First-principles data

Within PET-OMat-S (machine-learned potential), Cr2W3N5 (P-6m2) (remark: without LO-TO splitting) is found to have an ω_max(Γ) of 552 cm^-1. ZnSiN2 (#156) ((0001) in-plane biaxial strain of -1%) was studied in PBE+D3(BJ), where its effective mass of electrons equals 0.30 m₀. CuAl2-type Mo2B was studied in DFT (PBE), where its magnetic moment equals 0.00 Bohr magnetons per atom. Within HSE06 hybrid DFT, SbB3O6 (#5) is found to have a calculated electronic band gap of 5.41 eV. Within DFT (PBEsol), K2PtCl6-type Rb2ZrCl6 (remark: without LO-TO splitting) is found to have an ω_max(Γ) of 324 cm^-1. LiBiS2 (P4/nmm) was studied in r2SCAN+rVV10, where its volume equals 22.7 Å³/atom. Within r2SCAN meta-GGA, Hf2Os3Si (P63/mmc) is found to have a mass per unit volume of 16.55 g/cm^3, a ΔE vs. competing phases of 165 meV per atom, an E_coh of 7.50 eV/atom and a total DOS at the Fermi energy of 0.91 per eV per atom. KAlSi3O8 (#33) was studied in r2SCAN0, where its calculated direct band gap equals 8.02 eV, its mass per unit volume equals 2.50 g/cm^3 and its ΔE vs. competing phases equals 10 meV per atom. When KAlSi3O8 (K-feldspar) is measured, the density is 2.57 g/cm³ (mineral average). Within DFT (PBE), V2O(PO4) (#141) is found to have a maximum atomic magnetic moment μ_max of 1.71 μ_B, a spontaneous magnetization of 0.00 T, an abs(P(EF)) of 0.0 % and an energetic preference for ferromagnetism over the lowest-lying alternative ordering of -37 meV per magnetic atom. Experiment gives V2O(PO4) (C2/c) an ordered moment of 1.4 μB (single crystal, for V, 4 K, single-crystal neutron diffraction). Experiment gives VP0.5O2.5 (alloy, C2/c) a saturation moment per atom of 0.0775 μB (2 K, magnetisation). β-cristobalite SiO2 (#122) (uniaxial [001] strain of +1%) was studied in PBE0@PBE, where its calculated electronic band gap equals 8.37 eV. Experiment gives unstrained SiO2 (phase not stated) a band gap of 9.0 eV (300 K). L21 Cu2ZrAl was studied in DFT (PBEsol), where its electrical resistivity at 300 K equals 17.4 μΩ cm. Ti2RuAl (#156) was studied in PET-MAD-S 1.6 (machine-learned potential), where its lowest optical phonon frequency at Γ (imaginary shown as negative) equals 107.0 cm^-1. Na5Co2H13 (#38) was studied in DFT (PBE), where its mass per unit volume equals 2.07 g/cm^3, its ΔE vs. competing phases equals 0 meV per atom and its E_coh equals 2.43 eV/atom. Ga4Al3Sb3As4 (R3m) was studied in PET-MAD-S 1.6 (machine-learned potential), where its volume equals 25.5 Å³/atom. Mn4Rh2PdAu (#71) was studied in r2SCAN meta-GGA, where its magnetic moment equals 0.00 Bohr magnetons per atom. InAlS3 (#9) was studied in the Wannier-Mott model (on r2SCAN's masses and permittivity), where its exciton radius in the hydrogenic Wannier-Mott model equals 13.1 Å and its Wannier-Mott exciton binding energy equals 0.104 eV. Within r2SCAN+U, SrCo3O6 (#5) is found to have a calculated electronic band gap of 1.66 eV. RhAsTe (P213) was studied in r2SCAN meta-GGA, where its mass per unit volume equals 8.50 g/cm^3. As measured, RhAsTe (pyrite-type derivative) has a density of 8.66 g/cm³ (298 K, X-ray density). Within G₀W₀@r2SCAN, K2Ge2O5 (#9) (gap: G0W0) is found to have a calculated Eg^dir (G0W0, no excitonic effects) of 6.04 eV. Cd3SnSe4 (P4/mmm) was studied in DFT (PBEsol), where its formation energy from the elements equals -0.46 eV/atom. Within DFT-LDA, zinc-blende InP (F-43m) (at 4 GPa) is found to have a volume of 23.6 Å³/atom. Experimentally, InP (F-43m) at ambient pressure has a volume of 25.03 Å³/atom (diffraction). B1 RbCl was studied in r2SCAN meta-GGA, where its volume equals 36.0 Å³/atom. In experiments on it, the volume is 35.60 Å³/atom (diffraction). MgHg2Te3 (P3m1) was studied in DFT-LDA, where its lowest optical phonon frequency at Γ (imaginary shown as negative) equals 20.52 cm^-1. Nb2CCl2 (#166) was studied in rev-vdW-DF2, where its mass per unit volume equals 5.34 g/cm^3, its ΔE vs. competing phases equals -24 meV per atom and its total DOS at the Fermi energy equals 0.29 per eV per atom.